Computed values

- K2TiF6 (P-3m1): r2SCAN meta-GGA mean longitudinal polar phonon 42 meV
- Ba6Bi3O2 (I4/mmm): MACE-MPA-0 (machine-learned potential) volume 39 Å³/atom
- AlGaTa2O8 (Cm): r²SCAN+D3(BJ) mean electronic relative permittivity 3.795, long-wavelength refractive index (mean over directions) 1.948
- LuAlTa2O8 (P2/m, no. 10): PET-OMAD-S (machine-learned potential) (remark: without LO-TO splitting) highest zone-center phonon frequency 803 cm-1
- Sr2Pb2CuFeO6 (Pnc2, no. 30): r²SCAN+U shear modulus 34.9 GPa, Young's modulus 91.9 GPa, Poisson ratio 0.32, density 7.17 g/cm³, hydrostatic bulk modulus 82.8 GPa, universal anisotropy index 0.91
- La2GeSb4 (P-4m2, no. 115): r²SCAN+rVV10 volume 30 Å³/atom
- Sr2MnNbO6 (I4/m, no. 87): r²SCAN+U field gradient Vzz (Sr) -2.45 ×10²¹ V/m², field gradient's asymmetry (Sr) 0.00, quadrupole coupling size (Sr) 18.1 MHz, highest NQR line (Sr) 3.02 MHz, field gradient Vzz (Mn) -3.41 ×10²¹ V/m², field gradient's asymmetry (Mn) 0.01
- CH8N3O3P (P21, no. 4): r²SCAN+rVV10 electron mass (normal to the ab plane) 3.6 m_e, electron mass (along b) 4.0 m_e, electron mass (along a) 9.4 m_e
- PtB (I4/mmm, no. 139): r2SCAN meta-GGA states at the Fermi level 0.087 per eV per atom
- Ti4TaAl3 (P4/mmm, no. 123): r2SCAN meta-GGA elastic constant (C11) 179 GPa, elastic constant (C12) 76.2 GPa, elastic constant (C13) 119 GPa, elastic constant (C33) 136 GPa, elastic constant (C44) 116 GPa, elastic constant (C66) 102 GPa
- LiMgVF6 (P42nm, no. 102): r²SCAN+U nearest neighbours (V–F) 1.93 Å, nearest neighbours (Mg–F) 1.97 Å, nearest neighbours (Li–F) 2.00 Å
- Sc3CoRu2Ga3 (P-62m, no. 189): r2SCAN meta-GGA elastic constant (C11) 187 GPa, elastic constant (C12) 124 GPa, elastic constant (C13) 104 GPa, elastic constant (C33) 154 GPa, elastic constant (C44) 56.8 GPa
- Zn3Cr4PaO12 (Im-3, no. 204): r²SCAN+U theoretical band gap with spin-orbit coupling 0.00 eV
- Zr2Si (I4/mcm, no. 140): r2SCAN meta-GGA electrons per atom (filled shells, Zr 4d) 3.1, band centre from the Fermi level (filled shells, Zr 4d) -1.44 eV, electrons per atom (filled shells, Si 3p) 3.0, band centre from the Fermi level (filled shells, Si 3p) -2.85 eV
- Sc5Ge4 (Pnma, no. 62), at 600 kelvin: r2SCAN meta-GGA median free path (heat carriers) 9.7 nm, median speed (heat carriers) 2.8 km/s, median lifetime (heat carriers) 3.1 ps
- Sr3Sc(BO3)3 (R-3, no. 148): r2SCAN meta-GGA rms displacement at 298 K (Sr, c) 0.083 Å, rms displacement at 298 K (Sr, perpendicular to c) 0.084 Å, rms displacement at 298 K (Sc, c) 0.066 Å, rms displacement at 298 K (Sc, perpendicular to c) 0.071 Å, rms displacement at 298 K (B, c) 0.075 Å, rms displacement at 298 K (B, perpendicular to c) 0.077 Å
- Mo4Ru (R-3m, no. 166): r²SCAN, from the Fermi surface mean plasma frequency 6.43 eV
- Y5PSe5 (C2/m, no. 12): r²SCAN+rVV10 elastic constant (C44) 29.9 GPa, elastic constant (C55) 58.4 GPa, elastic constant (C66) 32.0 GPa, elastic constant (C15) -19.4 GPa, elastic constant (C25) 2.0 GPa, elastic constant (C35) 19.1 GPa
- In2Ga2BAs5 (I-4m2, no. 119), uniaxial [110] strain of +1.5%: GAM lowest optical phonon at the zone centre (negative if imaginary) 44.88 cm⁻¹
- KSnAs (P3m1, no. 156): HSE06 hybrid DFT theoretical band gap 0.9 eV; vs experimental value: KSnAs (P63mc): optical gap = 0.65 eV (from a Tauc plot for an indirect gap, at an unstated temperature, by diffuse reflectance)
- α-Bi2Mo3O12, at 300 kelvin: r2SCAN meta-GGA lattice thermal conductivity (a) 0.86 W/(m K), lattice thermal conductivity (b) 0.81 W/(m K), lattice thermal conductivity (c) 0.69 W/(m K)
- BaCu4Al2 (I4/mcm, no. 140): r2SCAN meta-GGA reflectance (450 nm) 48 %, reflectance (550 nm) 48 %, reflectance (633 nm) 49 %, reflectance (650 nm) 50 %
- KNO2 (Cm): rev-vdW-DF2 volume 18 Å³/atom; vs experimental value: volume = 18.41 Å³/atom (diffraction)
- face-centered cubic W: r2SCAN meta-GGA theoretical band gap 0.0 eV; vs experimental value: W (Im-3m): band gap = 0 eV (a metal, no gap)